Calculated properties

Calculations on Hf5ZrN3 (C2/m) with G0W0 from r2SCAN yield a lifetime of electrons at 2 eV by G0W0 of 5.7 fs, an inelastic mean free path of electrons at 2 eV by G0W0 of 1.9 nm, an inelastic mean free path of electrons at 5 eV by G0W0 of 0.6 nm, a lifetime of holes at 2 eV by G0W0 of 3.7 fs and an inelastic mean free path of holes at 2 eV by G0W0 of 0.9 nm.
With r2SCAN+U, we obtain for a Co₂F₂O₃Te(001) slab (Pnma) (Te termination above 2 O (out of O₂F₂), 2 F (out of O₂F₂), O and 2 Co) a tensile surface stress averaged over directions of 0.7 N/m.
Calculations on CGaNbSc (P6̄m2) with r2SCAN yield a field gradient Vzz (Sc) of 1.11 ×10²¹ V/m², a field gradient's asymmetry (Sc) of 0.00, a quadrupole coupling size (Sc) of 5.91 MHz, a highest NQR line (Sc) of 1.27 MHz, a field gradient Vzz (Nb) of 2.91 ×10²¹ V/m² and a field gradient's asymmetry (Nb) of 0.00.
Calculations on vanadium incorporated on the Zn sublattice in chalcopyrite As₂GeZn (I4̄2d) with r2SCAN with HSE06 band edges yield a zero phonon line (hole capture at charge 0) of 0.62 eV, a relaxation energy (hole capture at charge 0) of 0.16 eV, a mean phonon energy (hole capture at charge 0) of 19 meV, a lower bound on the Huang Rhys factor (hole capture at charge 0) of 8.8, a classical barrier to nonradiative capture (hole capture at charge 0) of 0.31 eV and an emission peak if radiative (hole capture at charge 0) of 0.45 eV.
With r2SCAN+rVV10, we obtain for BiCa₂S (R3̄m) a colour CIELAB (L*) of 65, a colour CIELAB (a*) of 16, a colour CIELAB (b*) of 22 and a colour CIELAB (C*) of 27.
Calculations on B₂₄Fe₆₇Si₉ metallic glass with r2SCAN (remark: a learned potential made the glass; this method failed its lab check) yield a vibrational thermal conductivity at 300 K of 0.86 W/(m K).
Calculations on a Hf₅Si₄(110) slab (P4₁2₁2) (Hf₅Si₄ termination above 2 Si) with r2SCAN yield a tensile surface stress averaged over directions of 1.4 N/m.
Calculations on GeSnTe₂ (Fd3̄m) with r2SCAN+rVV10 yield a density of 6.42 g/cm³, an energy above competing phases of 33 meV/atom and a cohesive energy of 3.28 eV/atom.
Calculations on InLa₂Rh₂ (Immm) with r2SCAN yield a wavelength (dip in reflectance) of 520 nm and a reflectance (dip in reflectance) of 47 %.
With r2SCAN, we obtain for Ag₄Zn₅ (I4/mmm) a mean Bader basin volume (Ag) of 17.6 Å³ and a mean Bader basin volume (Zn) of 13.7 Å³.
With HSE06, we obtain for GaMgNaO₁₂S₃ (R3c) a calculated least direct gap of 5.86 eV and a calculated band gap with spin-orbit coupling of 5.86 eV.
With r2SCAN and r2SCAN+rVV10, we obtain for C₄H₁₂O₁₄P₂Zn (P1̄) an electronic permittivity of 2.41, an ionic permittivity of 2.15, a refractive index of 1.55, a birefringence of 0.082, a reflectance below the gap of 0.047 and an electronic polarisability of 23.0 Å³ per formula unit.
Calculations on CsIK₂O (P4/mmm) with r2SCAN+rVV10 shifted to the HSE06 gap yield a calculated onset above band gap of 0.55 eV, an onset of direct absorption at 10 per μm of 4.57 eV, a direct absorption at 589 nm of 0.75 per μm and an efficiency of an ideal solar cell 0.5 μm thick by direct absorption of 18.8 %.
With r2SCAN, we obtain for OP₂Ti₆ (C2/m) a formation energy of -1.43 eV per atom.
With r2SCAN+rVV10 with HSE06 band edges, we obtain for 6H SiC(101̄0) covered by Fm3̄m PbS(100) a valence offset (film less substrate) of 1.26 eV.
With r2SCAN, we obtain for PdRuScY (F4̄3m) a mean Bader basin volume (Y) of 14.0 Å³, a mean Bader basin volume (Sc) of 11.1 Å³, a mean Bader basin volume (Ru) of 25.8 Å³ and a mean Bader basin volume (Pd) of 23.7 Å³.
Calculations on K₃NaSe₈Sn₃ (P4/nbm) with PBEsol yield a formation energy of -0.75 eV per atom.
Calculations on CrMn₅O₈ (C2/m) with r2SCAN+U yield an isochoric specific heat at 298 K of 0.587 J/(g K).
Calculations on the (110) surface of MoCo3Al2 (P4/mmm) (5.8 Å film) with HSE06 yield a work function of 4.59 eV.
Calculations on orthoferrite FeO₃Tb with r2SCAN+U yield a volume of 11.3 Å³ per atom. Measurements on FeO3Tb (Pnma) find a volume of 11.39 Å³/atom (diffraction).
Calculations on NbCoPt2 (P4/mmm) with r2SCAN yield a reflectance (450 nm) of 60 %, a reflectance (550 nm) of 60 %, a reflectance (633 nm) of 59 % and a reflectance (650 nm) of 59 %.
With r2SCAN, we obtain for MgInGaS4 (I-4) (at 300 K) a lattice thermal conductivity within one 100 nm grain (a) of 4.0 W/(m K), a lattice thermal conductivity within one 100 nm grain (b) of 4.0 W/(m K) and a lattice thermal conductivity within one 100 nm grain (c) of 4.4 W/(m K).
With r2SCAN+rVV10, we obtain for C₁₄H₂₀MnN₂O₁₀ (P1̄) an electron density of states mass of 2.9 m_e, an effective density of conduction states at 300 K of 1.3e+20 per cm³, a distance to the next conduction band of its spin of 0.02 eV, a distance to the conduction bottom of the other spin of 0.05 eV, a hole mass of 16 m_e and a hole density of states mass of 7.9 m_e.
Calculations on BrIK₂ (R3̄m) with r2SCAN+rVV10 yield a nearest neighbours (K–Br) of 3.31 Å and a nearest neighbours (K–I) of 3.47 Å.